Computed values

r²SCAN+U gives Au2Ba4O7 (P21/c) a bulk modulus B_0 of 83 GPa.

r2SCAN gives InNi6Ti (P4/mmm) a V/N of 12 A^3/atom.

r2SCAN gives NbPd2 (Immm) (remark: without LO-TO splitting) a highest Γ-point phonon frequency of 195 cm-1.

rev-vdW-DF2 predicts that AgBr2Cl2Tl (Cm) has an orientationally averaged effective hole mass (harmonic average) of 1.218 mₑ.

r2SCAN gives CGaV3 (Cmcm) an Im ε_inter at ħω = 0.5 eV of 64, an Im ε_inter at ħω = 0.75 eV of 50, an Im ε_inter at ħω = 1 eV of 39, an Im ε_inter at ħω = 1.25 eV of 35, an Im ε_inter at ħω = 1.5 eV of 29 and an Im ε_inter at ħω = 2 eV of 21.

r2SCAN gives MgZn4Se5 (P3m1) (remark: signs depend on the cell's orientation) a d33 (SHG) of -15.8 pm/V, a d31 (SHG) of 7.51 pm/V and a d22 (SHG) of -3.13 pm/V.

HSE06 predicts that NiO4V (Cm) has a calculated direct band gap of 1.60 eV.

r2SCAN gives CoNdSi (P4/nmm) (remark: metallic, and in good metals electrons carry most of the heat) a Pugh's ratio B/G of 1.62, a longitudinal speed of sound of 4.29 km/s, a shear sound velocity of 2.50 km/s, an average sound velocity of 2.77 km/s, a T_Debye of 309 K and a κ_ph,min of 0.73 W/m·K.

r2SCAN gives NiPSr (P213) a stiffness coefficient c11 of 118 GPa, a stiffness coefficient c12 of 66.6 GPa and a stiffness coefficient c44 of 48.5 GPa.

an independent-particle absorption spectrum (r²SCAN+rVV10, shifted to HSE06's gap) gives Cu3Na3S2Se (Cmcm) a double refraction for 589 nm light of 0.517.

r²SCAN+rVV10 gives Ba2MnSe5Zr (Cmc21) (600 K) an ω at 50% κ_ph accumulation (100 nm grains) of 37 cm-1 and an ω at 90% κ_ph accumulation (100 nm grains) of 98 cm-1.

PBEsol predicts that GaPSSe3 (P1) has a softest optical mode frequency at q = 0 (negative if unstable) of 53.11 cm-1, a direction-averaged optical dielectric constant of 7.436 and a long-wavelength index of refraction (isotropic average) of 2.727.

Experiment gives MoB2 (P6/mmm) a volume of 8.27 Å³/atom (diffraction). r²SCAN-L gives beta-MoB2 (R-3m) a V/N of 9 A^3/atom.

Measurements on ZrCo2 (Fd-3m) find a volume of 13.89 Å³/atom (diffraction). r2SCAN gives C15 ZrCo2 (Fd-3m) a V/N of 14 A^3/atom.

HSE06 gives Be2O6ScTa (R-3) a calculated direct band gap of 5.88 eV.

HSE06 predicts that the (001) face of AsO4P (Pnma) (outermost layer 2 O (out of PO2), subsurface As, P (out of PO2) and O, from the bulk band edges) has a surface ionisation energy of 8.4 eV.